Within HSE06, Cd4ZnHgSe5Te (space group Cm) (-1.5% uniaxial strain along [001]) is found to have a calculated band-gap energy of 1.02 eV. Within rev-vdW-DF2, 3R-WS2 (space group R3m) (+2.4% uniaxial strain along [11-20]) is found to have a calculated band-gap energy of 0.95 eV. Experimentally, unstrained WS2 (3R, R3m) has an optical gap of 2.07 eV. Within DD-r2SCANH with spin-orbit coupling, CuZn₂GaTe₄ (space group No. 121) is found to have a calculated band-gap energy of 1.56 eV. Within r2SCAN+U, FeGeO3 (space group P-1) is found to have a calculated band-gap energy of 0.93 eV. NaTl₃Br₄ (space group No. 65) (+3% [010] uniaxial strain, lateral dimensions fixed) was studied in r2SCAN0+SOC, where its calculated band-gap energy equals 3.37 eV. Within r2SCAN+D3(BJ)-ATM, TaWN (space group No. 157) is found to have a calculated band-gap energy of 0.00 eV. Within HSE06, MgMnO₃ (space group No. 63) (remark: not the ground state) is found to have a calculated band-gap energy of 2.82 eV. Within B1WC, InVO4 (space group I41/a) (+1.5% shear strain between [100] and [001]) is found to have a calculated band-gap energy of 3.03 eV. Within GW (G0W0@PBE), Ba₂CaB₂O₆ (space group No. 166) is found to have a calculated band-gap energy of 6.22 eV. PtLi₂In (space group No. 123) was studied in HISS, where its calculated band-gap energy equals 0.00 eV. ω-Ti was studied in HSEsol, where its calculated band-gap energy equals 0.00 eV. As measured, Ti (hexagonal) has a band gap of 0 eV (a metal, no gap). B₂₂P₃SeS₃ (space group No. 164) was studied in r²SCAN, where its calculated band-gap energy equals 3.04 eV. GeSi2 (space group I-4m2) was studied in HSE06, where its calculated band-gap energy equals 1.11 eV. Within TASK, In3AlP2As2 (space group P3m1) (-3% uniaxial strain along [1-100]) is found to have a calculated band-gap energy of 1.40 eV. Within GGA-PBEsol, Ga5In3N6As2 (space group P3m1) is found to have a calculated band-gap energy of 0.00 eV. RbAmW₂O₈ (space group No. 15) was studied in HSE06, where its calculated band-gap energy equals 3.47 eV. Within GW (G0W0@r2SCAN), Ga4AsP3 (space group P-43m) is found to have a calculated band-gap energy of 2.09 eV. As measured, GaP0.75As0.25 (alloy, F-43m) has a band gap of 2.12 eV (300 K, indirect, single-crystal epitaxial film, optical measurement). K₂TaNbO₆ (space group No. 8) was studied in GGA-PBEsol, where its calculated band-gap energy equals 2.08 eV. Measurements on KTa0.5Nb0.5O3 (alloy) find a band gap of 3.6 eV. Within r2SCAN+rVV10, Sn₂As₂Te₅ (space group No. 164) is found to have a calculated band-gap energy of 0.14 eV. Within HSE06, Tl₂ZnSnSe₄ (space group No. 121) is found to have a calculated band-gap energy of 0.96 eV. layered LiCoO₂ (+3.6% [1-100] uniaxial strain, lateral dimensions fixed) was studied in SCAN0, where its calculated band-gap energy equals 5.62 eV. Within r²SCAN, Y₅AsS₄ (space group No. 71) is found to have a calculated band-gap energy of 0.00 eV. MoWO₅ (space group No. 38) was studied in HSE06, where its calculated band-gap energy equals 0.00 eV. Mg₂CrH₈ (space group No. 121) was studied in r²SCAN, where its calculated band-gap energy equals 2.00 eV. Within HSE06, KThReN₄ (space group No. 11) is found to have a calculated band-gap energy of 3.46 eV. Within GW (G0W0@PBEsol), KSnAs (space group No. 186) (under biaxial strain of -1% in the (10-10) plane) is found to have a calculated band-gap energy of 0.51 eV. Experiment gives unstrained KSnAs (P63mc) an optical gap of 0.65 eV (from a Tauc plot for an indirect gap, at an unstated temperature, by diffuse reflectance). Within HSE06, V₂Te (space group No. 139) is found to have a calculated band-gap energy of 0.00 eV. Within r2SCAN+rVV10, C₇H₃F₃O₂ (space group No. 14) is found to have a calculated band-gap energy of 3.64 eV. Within HSE06, Al₃PAsSb (space group No. 21) (-1% strain applied along the [010] axis) is found to have a calculated band-gap energy of 1.57 eV. Ti₂Si₂O₇ (space group No. 12) was studied in GW (G0W0@r2SCAN), where its calculated band-gap energy equals 3.10 eV. Within HSE06, CoAuSe₂ (space group No. 194) is found to have a calculated band-gap energy of 0.55 eV. Within HSE06, the In₃AlN₃P (11-20) surface (space group No. 156) (d_slab = 3.5 Å) is found to have a calculated band-gap energy of 2.52 eV.